{"formula": "SrBiSe₂F", "sg": "P4/nmm", "case": "vacancy on the F sublattice", "xc": "HSE06 hybrid DFT", "remark": "By its imaginary polar vibration the perfect crystal would distort at 0 K, and these numbers are for the undistorted form", "E(1+/0) - E_VBM [eV]": 1.00, "E_CBM - E(1+/0) [eV]": 0.00}
{"formula": "3R-AgAlO₂", "case": "at p = 3 GPa", "xc": "HSE12", "volume [Å³/atom]": 10.8, "experimental value": "AgAlO2 (P63/mmc) at ambient pressure: volume 11.09 Å³/atom (diffraction)"}
{"formula": "BaCaTi₂O₆", "sg": "Amm2", "xc": "r2SCAN meta-GGA", "static ε_r": 31.7}
{"formula": "CuAu2Zn3", "sg": "P-3m1", "xc": "r2SCAN meta-GGA", "heat of formation [eV per atom]": -0.17}
{"formula": "La₂RuIr₃Sb₄", "sg": "P-4m2", "case": "121Sb Mössbauer effect", "xc": "r2SCAN meta-GGA", "mean IS (vs. InSb) [mm/s]": 2.28}
{"formula": "C₁₆H₁₈S₂", "sg": "P-1", "xc": "r2SCAN+rVV10", "elastic constant C45 [GPa]": -0.6, "elastic constant C46 [GPa]": 0.7, "elastic constant C56 [GPa]": -2.1}
{"formula": "P63/mmc Er(0001) on P63/mmc SrCuAs(10-10)", "xc": "r2SCAN+rVV10", "remark": "this method failed a lab check: work of separation", "ideal work of separation (W_sep) [J m⁻²]": 1.77}
{"formula": "Sr₈P₅F", "sg": "I-4", "xc": "r2SCAN+SOC", "intrinsic carrier concentration at 900 K [cm⁻³]": 1.9e+16}
{"formula": "MnSiN₂", "sg": "Pna2₁", "xc": "r2SCAN meta-GGA", "average on-site force constant of Mn [N/m]": 152, "average on-site force constant of Si [N/m]": 530, "average on-site force constant of N [N/m]": 356}
{"formula": "Hf₂IrAl₅", "sg": "C2/m", "xc": "DFT (PBEsol)", "remark": "without LO-TO splitting", "ω_max(Γ) [cm⁻¹]": 379}
{"formula": "GeS(001)/Cs₂GeF₆(110)", "xc": "r2SCAN+rVV10", "ideal work of separation (W_sep) [J m⁻²]": 0.14, "minimum distance across the interface d_min [Å]": 2.79, "interface dipole barrier [eV]": 0.25}
{"formula": "NdMg₁₂", "sg": "I4/mmm", "xc": "r2SCAN meta-GGA", "unscreened plasma energy of the conduction electrons [eV]": 4.29, "minimum Drude plasma frequency over polarization directions [eV]": 3.59, "lowest-energy plasmon [eV]": 11.02, "plasmonic quality factor −ε_1/ε_2 at 633 nm": 1.1, "solar absorptance at zero transmittance [%]": 24, "daylight transmittance of a 10 nm film [%]": 17}
{"formula": "Ba₆Ge₂ON", "sg": "P2₁/c", "xc": "r2SCAN+rVV10", "shortest Ba–N bond length [Å]": 2.71, "shortest Ba–O bond length [Å]": 2.74, "shortest Ba–Ge bond length [Å]": 3.34}
{"formula": "Li₄WO₅", "sg": "P-1", "case": "substitutional Ta impurity at the W site", "xc": "r2SCAN with HSE06 band edges", "emission linewidth at 300 K for electron capture by the 0 charge state [eV]": 0.77}
{"formula": "RhSnS", "sg": "P2₁/c", "xc": "PET-MAD-S 1.6 (machine-learned potential)", "heat of formation [eV per atom]": -0.62}
{"formula": "MgRhAl4", "sg": "Pmma", "xc": "r2SCAN meta-GGA", "elastic constant C11 [GPa]": 176, "elastic constant C12 [GPa]": 63.4, "elastic constant C13 [GPa]": 47.5, "elastic constant C22 [GPa]": 135, "elastic constant C23 [GPa]": 74.4, "elastic constant C33 [GPa]": 167}